Simulation summary

zinc-blende CdS (F-43m), at 4 GPa | PBEsol (remark: without LO-TO splitting) | highest-frequency Γ mode without LO–TO splitting 259 cm⁻¹; vs expt.: CdS (F-43m): highest zone-centre phonon = 246 cm⁻¹ (film, 4.1 nm, 100 K, in situ resonant Raman)
cubic perovskite CsCdF3 (Pm-3m) | r2SCAN (remark: without LO-TO splitting) | highest-frequency Γ mode without LO–TO splitting 374 cm⁻¹
Ag1 Ca2 Pd2 (Immm) | PET-OMAD-S (machine-learned potential) (remark: without LO-TO splitting) | highest-frequency Γ mode without LO–TO splitting 220 cm⁻¹
Tl2ZrTeO6 (Fm-3m) | r2SCAN (remark: without LO-TO splitting) | highest-frequency Γ mode without LO–TO splitting 764 cm⁻¹
In4 N3 P1 (P-43m) | r2SCAN (remark: without LO-TO splitting) | highest-frequency Γ mode without LO–TO splitting 500 cm⁻¹
KSc2F7 (Cmmm) | HSE06 (remark: without LO-TO splitting) | highest-frequency Γ mode without LO–TO splitting 533 cm⁻¹
antifluorite K2Se (Fm-3m) | PET-OMAD-S (machine-learned potential) (remark: without LO-TO splitting) | highest-frequency Γ mode without LO–TO splitting 119 cm⁻¹
Mo3Ni (Pm-3m) | vdW-DF2 (remark: without LO-TO splitting) | highest-frequency Γ mode without LO–TO splitting 238 cm⁻¹
rosiaite-type SrSb2O6 | PBEsol (remark: without LO-TO splitting) | highest-frequency Γ mode without LO–TO splitting 648 cm⁻¹
TaMo (Pm-3m) | PET-OMAD-S (machine-learned potential) (remark: without LO-TO splitting) | highest-frequency Γ mode without LO–TO splitting 226 cm⁻¹
hexagonal Li3P (P63/mmc), +2% equibiaxial strain in (0001), other strain components zero | PET-OMat-S (machine-learned potential) (remark: without LO-TO splitting) | highest-frequency Γ mode without LO–TO splitting 476 cm⁻¹
Se1 Zn1, [001] axis strained uniaxially by -0.8% | PBEsol (remark: without LO-TO splitting) | highest-frequency Γ mode without LO–TO splitting 212 cm⁻¹; vs expt.: unstrained Se1 Zn1 (zinc blende, F-43m): highest zone-centre phonon = 205 cm⁻¹ (powder, 300 K, Raman scattering)
As1 Pt1 Y1 (F-43m) | PBEsol (remark: without LO-TO splitting) | highest-frequency Γ mode without LO–TO splitting 196 cm⁻¹
half-Heusler LiCdN | LDA (remark: without LO-TO splitting) | highest-frequency Γ mode without LO–TO splitting 346 cm⁻¹
Bi1 Nb1 O6 Pb2 (P4/mmm) | MACE-MPA-0 (machine-learned potential) (remark: without LO-TO splitting) | highest-frequency Γ mode without LO–TO splitting 690 cm⁻¹
chalcopyrite LiGaTe2 | PBEsol (remark: without LO-TO splitting) | highest-frequency Γ mode without LO–TO splitting 321 cm⁻¹; vs expt.: highest zone-centre phonon = 340 cm⁻¹ (Raman and infrared spectra)